DFT results

Nb₂AlC MAX phase
functional: PBE
atomic volume: 15 Å³ per atom

CaMnO₃ [R3̄c]
functional: r²SCAN
highest magnetic moment on any atom: 2.40 Bohr magnetons
magnetic polarization J: 0.00 T
E(lowest non-FM order) − E(FM): -54.2 meV per magnetic atom
experiment: CaMnO3 (perovskite, Pnma): ordered moment = 2.6 μB (for Mn, neutron diffraction)

CaCdSn₂O₆ [R3]
functional: HSE06
E_f: -1.9 eV/atom

CaCu₂Ge₂ [I4/mmm]
functional: r²SCAN
width of the photon-energy range with indefinite permittivity: 0.00 eV
lightness L*: 67
yellowness (b*): -5
minimum ħω_p over polarizations: 5.47 eV
LSPR quality factor −ε′/ε″ (λ = 800 nm): 0.82
optical reflectivity at a wavelength of 800 nm: 61 %

CaZn₂P₂ [P3̄m1]
functional: PBEsol
remark: without LO-TO splitting
highest Γ-point phonon frequency: 298 cm⁻¹

CoSbTe [Pmn21]
functional: r²SCAN, for the best-conducting or the mean polarisation
photon energy for an interband contribution of 1 to the imaginary permittivity (light polarized along the best-conducting direction or polarization-averaged): 0.57 eV
energy of the lowest-lying plasmon mode for the most conducting or the mean polarization: 18.57 eV

vacancy-ordered double perovskite Cs₂TeI₆
functional: HSE06 with spin-orbit coupling
HSE06 band-gap energy (SOC included): 1.73 eV
HSE06 spin splitting at the valence band maximum: 0.000 meV
HSE06 Rashba coefficient α_R at the VBM: 0.00 eV Å
HSE06 spin splitting at the conduction band minimum: 0.000 meV
Rashba parameter at the conduction band minimum (HSE06): 0.00 eV Å
valley splitting Δ_v of the valence band edge at the HSE06 level: 0.000 meV
experiment: optical gap = 1.59 eV (approximate, UV-visible diffuse reflectance)

CsRh₂As₂ [I4/mmm]
functional: r²SCAN
E_f: -0.7 eV/atom

rocksalt YAs [Fm3̄m]
functional: PBE
net magnetization: 0.0 μ_B/atom

CoNiAl₂ [P4/mmm]
functional: r²SCAN
highest magnetic moment on any atom: 1.06 Bohr magnetons
magnetic polarization J: 0.30 T
magnitude of the spin polarisation of the Fermi-level density of states: 42 %
E(lowest non-FM order) − E(FM): 21 meV per magnetic atom

Gd₂IrIn₈ [P4/mmm]
functional: r²SCAN
atomic volume: 24 Å³ per atom

Li₂Sr₂AlN₃ [P3m1]
functional: r²SCAN+rVV10
net magnetization: 0.0 μ_B/atom

Li₂BaEuSb₂ [P3̄m1]
functional: r²SCAN
bulk modulus B: 34 GPa

hexagonal MoP, -0.75% uniaxial deformation along [11̄00]
functional: LDA
calculated bandgap: 0.0 eV
experiment: unstrained MoP (P-6m2): band gap = 0 eV (a metal, no gap)

Ti₂MoCN₂ [I4/mmm]
functional: PET-MAD-S 1.6 (machine-learned potential)
lowest optical-branch frequency at the BZ center (negative for an imaginary mode): -25.23 cm⁻¹

Th₄Si₃Te₂ [P3̄m1]
functional: r²SCAN
mass density: 8.53 g/cm3
decomposition energy (negative if stable): 6 meV atom⁻¹
atomisation energy per atom: 5.75 eV/atom
N(E_F): 0.43 per eV per atom